Calculations on tetragonal Zn₂Sc₅Te [No. 140] with DFT (r2SCAN) yield a 11 component of the elastic stiffness tensor in Voigt notation of 131 GPa, a 12 component of the elastic stiffness tensor in Voigt notation of 33.0 GPa, a 13 component of the elastic stiffness tensor in Voigt notation of 51.7 GPa, a 33 component of the elastic stiffness tensor in Voigt notation of 112 GPa, a 44 component of the elastic stiffness tensor in Voigt notation of 53.1 GPa and a 66 component of the elastic stiffness tensor in Voigt notation of 41.5 GPa. With DFT (r2SCAN), we obtain for orthorhombic Pt₄HfYSi₂ [No. 38] a colour parameter L* of 75, an a* of -2, a CIE 1976 b* coordinate of -1 and a C* value in CIELAB color space of 2. Calculations on the (100) surface of RhGeTe [Pbca] (9.5 Å film) with DFT (r2SCAN) yield an E_vac − E_VBM of 5.0 eV. Calculations on the (101) facet of tetragonal ZnIr₃V₂ [No. 123] (10.7 Å slab) with HSEsol yield a calculated band-gap energy of 0.0 eV. With hybrid DFT (HSE06), we obtain for interstitial H in Li2(OH)I [Pnma] a transition level ε(+/−) measured from the VBM of 3.38 eV and a transition level ε(+/−) measured down from the CBM of 2.07 eV. With DFT (r2SCAN), we obtain for monoclinic TiSnP₂O₈ [No. 11] an effective mass of electrons along the crystallographic b axis of 5.2 m0 and a conduction-band effective mass at 3° from the a axis of 6.7 m0. With r²SCAN+rVV10, we obtain for the (101) facet of orthorhombic Bi₃Ba₂ [No. 71] (half a plane of Bi termination above Ba) a Bi surface-atom displacement along the outward normal, referenced to the slab center of -0.22 Å. With DFT (r2SCAN), we obtain for CeRh2Sn [Amm2] a plasma energy of 1.48 eV, a root mean square (RMS) electron velocity on the Fermi surface of 2.21 ×10⁵ m/s, a bulk resistivity × electron mean free path of 55.7 ×10⁻¹⁶ Ω m², a minimum plasma frequency of 1.27 eV, a maximum Drude plasma frequency of 1.67 eV and a best-axis ρλ of 43.7 ×10⁻¹⁶ Ω m². With r²SCAN+rVV10 shifted to the HSE06 gap, we obtain for monoclinic BiTbBr₆ [No. 5] a static refractive index n(0) of 2.07, an optical permittivity ε_opt of 4.30, a RI at 589 nm of 2.16, a long-wavelength Δn of 0.052, a Δn(589 nm) of 0.062 and an Abbe number of 16. Calculations on a-SiOxNy (O:N = 74:26) with r²SCAN+rVV10 (remark: a learned potential made the glass; the cells have voids) yield a harmonic lattice specific heat CV at 100 K of 0.224 J/g·K, a harmonic lattice specific heat CV at 150 K of 0.376 J/g·K, a harmonic lattice specific heat CV at 200 K of 0.508 J/g·K, a harmonic lattice specific heat CV at 250 K of 0.621 J/g·K, a harmonic lattice specific heat CV at 300 K of 0.717 J/g·K and a harmonic lattice specific heat CV at 400 K of 0.865 J/g·K. With DFT (r2SCAN), we obtain for orthorhombic TaSrNO₂ [No. 46] (-4.5% biaxial strain in (001), no Poisson relaxation) a strain energy of 96.29 meV per atom and an average of the two in-plane principal stresses (tension taken as positive) of -28.45 GPa. Calculations on S on P's site in Sr3P4 [Fdd2] (site 16b at 0.09 0.17 0.99, in the growth that favours it most) with r²SCAN+rVV10 with HSE06 band edges yield a formation energy (charge +1, Fermi level at VBM) of 0.65 eV, a formation energy (charge 0, Fermi level at VBM) of 1.19 eV and a formation energy (charge -1, Fermi level at VBM) of 2.13 eV. Calculations on hole carriers in orthorhombic MgTeO₃ [No. 62] with r²SCAN with spin–orbit coupling yield a maximum power factor divided by relaxation time at 300 K of 13 ×10¹⁰ W/(m K² s), a maximum power factor divided by relaxation time at 600 K of 28 ×10¹⁰ W/(m K² s) and a maximum power factor divided by relaxation time at 900 K of 35 ×10¹⁰ W/(m K² s). Calculations on orthorhombic GaBa₂GeAs [No. 59] with r²SCAN+rVV10 yield a 400–700 nm absorption cross section per volume of a sphere in water in the small-particle limit of 13 μm²/μm³ and a 700–1350 nm absorption cross section per volume of a sphere in water in the small-particle limit of 6.2 μm²/μm³. With r²SCAN+SOC, we obtain for orthorhombic Al₄Cu₂CoIr [No. 35] a DOS within ~0.2 eV of EF of 0.088 states/eV per atom. With r²SCAN with spin–orbit coupling, we obtain for electron carriers in tetragonal Zr₂La₂O₅Se₂ [No. 139] a Seebeck coefficient α for a doping density of 1e+18/cm³ at 300 K of -581 μV K⁻¹, a Seebeck coefficient α for a doping density of 1e+19/cm³ at 300 K of -383 μV K⁻¹, a Seebeck coefficient α for a doping density of 1e+20/cm³ at 300 K of -191 μV K⁻¹ and a Seebeck coefficient α for a doping density of 1e+21/cm³ at 300 K of -38 μV K⁻¹. Calculations on YbSn [P4/mmm] with DFT (r2SCAN) yield a compression modulus of 51 GPa. With DFT (LDA), we obtain for tetragonal RuRb₂Cl₄Br₂ [No. 139] a DOS within ~0.4 eV of EF of 0.498 states/eV per atom, a near-EF spin polarization of -56.14 % and a largest local magnetic moment (spin contribution) of 1.355 μB. Calculations on orthorhombic NbMg₂N₃ [No. 38] with DFT (r2SCAN) yield a calculated band-gap energy of 2.0 eV. Calculations on rock-salt GaN [Fm-3m] with DFT (r2SCAN) yield a distance to the convex hull of 475 meV per atom, a cohesive energy of 3.99 eV atom⁻¹ and a ρ_calc of 7.42 g cm⁻³. In experiments on GaN (P63mc), the cohesive energy is 4.458 eV per atom and the density is 6.09 g/cm³ (298 K). With r²SCAN+rVV10, we obtain for a film of orthorhombic Ru₂Si (001) on monoclinic Ga₂Se₃ (010) a closest atomic contact across the interface of 2.42 Å and an interfacial dipole of -0.107 eV. Calculations on hexagonal Al₅NiSc₃ [No. 189] with DFT (r2SCAN) yield a density of states at the Fermi level of 0.30 per eV per atom. With DFT-PBEsol, we obtain for orthorhombic ZnEuGeS₄ [No. 70] a formation energy of -1.0 eV atom⁻¹. With DFT (r2SCAN), we obtain for Gd2Zr2O7 [C2/m] a compression modulus of 104 GPa. Experiment gives Gd2Zr2O7 (Fd-3m) a bulk modulus of 154 GPa (powder, high-pressure X-ray diffraction).